Simulation summary

With DFT-r2SCAN, we obtain for Li4Ti11B6O12 (space group P321) (remark: the magnetic order is undecided) a max. atomic moment of 0.27 μ_B, a μ_0M_s of 0.01 T and an absolute spin polarisation at the Fermi level of 74 %.
With DFT-PBE, we obtain for Fe3CoB2 (space group Fmm2) a ρ of 7.73 g cm⁻³, an energy above the convex hull of competing phases of 1 meV/atom, a cohesion energy of 5.68 eV/atom and a density of states at the Fermi level of 0.72 per eV per atom.
Calculations on TiGa2 (space group I4/mmm) (cell parameters taken from TiAl2) with DFT-r2SCAN yield a (ρλ)_ab of 12.34 10⁻¹⁶ Ω m² and a ρ_0 × λ (∥ c) of 16.27 10⁻¹⁶ Ω m².
With DFT-PBEsol, we obtain for RuCu2Al (space group Fm-3m) an average DOS within approximately ±0.2 eV of the Fermi level of 0.622 states/eV per atom, an average Fermi velocity of 3.604 10⁵ m/s, a C11 of 180.7 GPa, a C12 of 194.1 GPa and a C44 of 110.0 GPa.
With PET-MAD-S 1.6 (machine-learned potential), we obtain for Nb3N2 (space group R-3m) (biaxially strained by +3% in the (0001) plane) a volume of 12.9 Å^3/atom.
Calculations on Tl2NiMnCl6 (space group P4/mmm) with r2SCAN+U+rVV10 yield a ρ of 5.21 g cm⁻³ and an energy above the convex hull of competing phases of 21 meV/atom.
With VASP (PBEsol), we obtain for ZnTe, doped with 10^16.9 cm⁻³ Li, grown at 520 °C with anion share 1 a log₁₀(p/cm⁻³) of 18.13, an acceptor level E_A of 0.0447 eV and a thermodynamic supersaturation of -0.749 eV.
Calculations on the (111) surface of LaBi3 (space group Pm-3m) (11.6 Å film) with vdW-DF2 yield an average DOS within approximately ±0.2 eV of the Fermi level of 0.749 states/eV per atom.
Calculations on La4Y2B2N7 (space group C2/m) with r2SCAN+rVV10 yield a net magnetization of 0.00 Bohr magnetons per atom.
Calculations on CuPt-ordered InGaAs2 (space group R3m) with r2SCAN+rVV10 yield a net magnetization of 0.00 Bohr magnetons per atom.
Measurements on MoN (hexagonal) find a density of 9.2 g/cm³ (298 K). With DFT-r2SCAN, we obtain for δ2-MoN a ρ of 9.17 g cm⁻³, a cohesion energy of 5.69 eV/atom and a density of states at the Fermi level of 0.45 per eV per atom.
With r2SCAN+rVV10, we obtain for PbGeS3 (space group P21) a net magnetization of 0.00 Bohr magnetons per atom.
Calculations on HfOS (space group P6_3mc) with r2SCAN+rVV10 yield a net magnetization of 0.00 Bohr magnetons per atom.
With DFT-PBEsol, we obtain for rhombohedral NaN3 (biaxially strained by -1.6% in the (0001) plane) a lowest zone-center optical phonon frequency (negative if imaginary) of 128.7 cm^-1.
Calculations on Ba2CoO3I (space group P4/nmm) with DFT-HSE06 yield an E_g^HSE06 of 2.08 eV.
Calculations on LaPdAuInSn (space group P4/nmm) with DFT-r2SCAN yield a compression modulus of 93 GPa.
With PET-OMAD-S+D3(BJ) (machine-learned potential), we obtain for SnGeO4 (space group I-4m2) (biaxially strained by -4.5% in the (100) plane) a volume of 11.3 Å^3/atom.
In experiments on Al2O3 (R-3c), the electronic permittivity is 3.1 (single crystal, 300 K). With DFT-r2SCAN, we obtain for kappa-Al2O3 an electronic contribution to the dielectric constant from r2SCAN of 3.03.
Calculations on InGa2P2As (space group P3m1) with PET-OMat-S (machine-learned potential) yield an enthalpy of formation of -0.31 eV/atom.
In the lab, VO (Fm-3m) shows a density of 5.758 g/cm³. With r2SCAN+U, we obtain for VO (space group P3m1) a ρ of 5.51 g cm⁻³ and an energy above the convex hull of competing phases of 45 meV/atom.
Calculations on AlIn3P4 (space group P-43m) with DFT-PBE yield a volume of 24.8 Å^3/atom.
Calculations on GdPdGa (space group Pnma) with DFT-PBE yield a volume of 20.3 Å^3/atom.
In the lab, TaC (Fm-3m) shows a = 4.457 Å (halite type) and a density of 14.4 g/cm³ (X-ray). Calculations on B1 TaC with DFT-PBEsol yield an a of 4.440 Å, a ρ of 14.64 g cm⁻³, an avg. NN distance r_NN of 2.220 Å and a mean separation ⟨d⟩ between tantalum and its 6 closest neighbors of 2.220 Å.
Measurements on unstrained Al (Fm-3m) find a volume of 16.41 Å³/atom (diffraction). Calculations on fcc Al (uniaxially strained by -0.5% along [110]) with DFT-PBEsol yield a volume of 16.1 Å^3/atom.